crystal & symmetry & case & method & remark & result & measured \\
\hline
EuMn2P2 & P-3m1 & - & SOGGA & - & DOS within ~0.2 eV of EF 0.864 states/eV per atom; spin polarization ratio near the Fermi energy 41.08 %; max. atomic spin moment ms 6.383 μ_B & - \\
ordered Pt2Al2.5In0.5 & Cm & - & r2SCAN+SOC & - & DOS within ~0.2 eV of EF 0.171 states/eV per atom & - \\
VSSe & P6_3mc & - & LDA & - & DOS within ~0.2 eV of EF 0.774 states/eV per atom; max. atomic spin moment ms 0.000 μ_B & - \\
SrAl & I4/mmm & - & LDA+SOC & - & DOS within ~0.2 eV of EF 0.710 states/eV per atom & - \\
Nd2CuO4 (neodymium cuprate) & I4/mmm & - & GGA-PBEsol & - & DOS within ~0.2 eV of EF 1.672 states/eV per atom; spin polarization ratio near the Fermi energy 95.40 %; max. atomic spin moment ms 2.716 μ_B & ordered moment 1.3 μB (for Nd, roughly, at 0.4 K, by neutron scattering, on a single crystal) \\
TaWS3Te & P3m1 & uniaxial strain ∥ [1-100]: +2% & r²SCAN & - & DOS within ~0.2 eV of EF 0.428 states/eV per atom & - \\
CuAu5Ga2Bi2 & P3m1 & - & GGA-PBEsol & - & DOS within ~0.2 eV of EF 0.355 states/eV per atom & - \\
CuZnF5 & C2/m & lattice parameters set to CuHgF5 values & GGA-PBEsol & - & DOS within ~0.2 eV of EF 0.257 states/eV per atom; spin polarization ratio near the Fermi energy 35.61 %; max. atomic spin moment ms 0.595 μ_B & - \\
ZrPd2Cu(100) surface & I4/mmm & 5.9 Å slab & BEEF-vdW & - & DOS within ~0.2 eV of EF 1.116 states/eV per atom & - \\
Ru3Al4 & R-3m & - & MS2 & - & DOS within ~0.2 eV of EF 0.393 states/eV per atom & - \\
LaPtAl4Ge2 & R-3m & - & r²SCAN & - & DOS within ~0.2 eV of EF 0.197 states/eV per atom & - \\
BaSrAu3 & Amm2 & - & r²SCAN & - & DOS within ~0.2 eV of EF 0.410 states/eV per atom & - \\
WOF3 & Cmcm & - & LAK & - & DOS within ~0.2 eV of EF 0.730 states/eV per atom & - \\
Mg2Au4CuSn(10-10) surface & R-3m & 6.6 Å slab & GGA-PBEsol & doubtful & DOS within ~0.2 eV of EF 0.373 states/eV per atom & - \\
FeNiP & P-62m & +1.8% shear strain between [11-20] and [0001] & LDA & - & DOS within ~0.2 eV of EF 0.715 states/eV per atom; spin polarization ratio near the Fermi energy -66.39 %; max. atomic spin moment ms 1.296 μ_B & - \\
LaCoGeN & P4/nmm & - & GGA-PBEsol & - & DOS within ~0.2 eV of EF 0.520 states/eV per atom; VRH shear modulus G 69.09 GPa; Young's modulus E in the Hill approximation 179.1 GPa; elastic tensor component C11 208.0 GPa; elastic tensor component C12 109.4 GPa; elastic tensor component C13 104.8 GPa & - \\
ScGa2Al2 & I4/mmm & lattice parameters set to YbGa2Al2 values & LDA & - & DOS within ~0.2 eV of EF 0.580 states/eV per atom & - \\
Ba2Mg4PbSn3 & P-4m2 & - & MGGAC & - & DOS within ~0.2 eV of EF 0.145 states/eV per atom & - \\
TiNbMo2N4 & P-6m2 & - & HSE & - & DOS within ~0.2 eV of EF 0.294 states/eV per atom & - \\
SrPt2B2C & I4/mmm & - & WC & - & DOS within ~0.2 eV of EF 0.146 states/eV per atom & - \\
CoRuHf3Si4 & Cm & - & GGA-PBEsol & - & DOS within ~0.2 eV of EF 0.540 states/eV per atom & - \\
VNiSb & F-43m & 2.5 GPa & WC & - & DOS within ~0.2 eV of EF 1.017 states/eV per atom; mean magnitude of the group velocity on the Fermi surface 1.139 10⁵ m/s; spin polarization ratio near the Fermi energy 88.36 %; max. atomic spin moment ms 1.653 μ_B & - \\
Au4InSb3 & Cmmm & biaxially strained by +1.5% in the (010) plane, cell otherwise fixed & LDA & - & DOS within ~0.2 eV of EF 0.462 states/eV per atom & - \\
Nb5Mo & Cmmm & - & revTPSS & - & DOS within ~0.2 eV of EF 1.226 states/eV per atom & - \\
WRuIrRh & Pmmm & lattice parameters set to WRuIrCo values & LDA & - & DOS within ~0.2 eV of EF 0.448 states/eV per atom; mean magnitude of the group velocity on the Fermi surface 6.057 10⁵ m/s & - \\
BaHgAsH & P4/nmm & under biaxial strain of -0.5% in the (001) plane & LDA & - & DOS within ~0.2 eV of EF 0.130 states/eV per atom; energy relative to the unstrained structure 0.239 meV/atom; average of the two in-plane principal stresses (tension taken as positive) -0.304 GPa & - \\
YRh2Zn2 & P4/mbm & (100) surface, 7.2 Å film & HSE & - & DOS within ~0.2 eV of EF 0.372 states/eV per atom & - \\
RuRh & Pmmn & lattice parameters set to RuPt values & r2SCAN+SOC & - & DOS within ~0.2 eV of EF 1.110 states/eV per atom; mean magnitude of the group velocity on the Fermi surface 4.543 10⁵ m/s & - \\
Pt3Pd & I4/mmm & +3% biaxial strain in the (001) plane & AM05 & - & DOS within ~0.2 eV of EF 1.708 states/eV per atom; mean magnitude of the group velocity on the Fermi surface 2.995 10⁵ m/s; average of the two in-plane principal stresses (tension taken as positive) 4.819 GPa & - \\
AgAuIn2 & P-3m1 & lattice parameters set to PdAuIn2 values & HSE & - & DOS within ~0.2 eV of EF 0.350 states/eV per atom; mean magnitude of the group velocity on the Fermi surface 11.96 10⁵ m/s & - \\
CoNiW2P4 & P-3m1 & shear strain of +4.5% between the [0001] and [1-100] directions & rMGGAC & doubtful: the run may have ended in a false, metastable or unconverged electronic or spin state & DOS within ~0.2 eV of EF 0.331 states/eV per atom & - \\
Co2Ag3Al2 & C2/m & under biaxial strain of -2.4% in the (001) plane & WC & - & DOS within ~0.2 eV of EF 0.715 states/eV per atom & - \\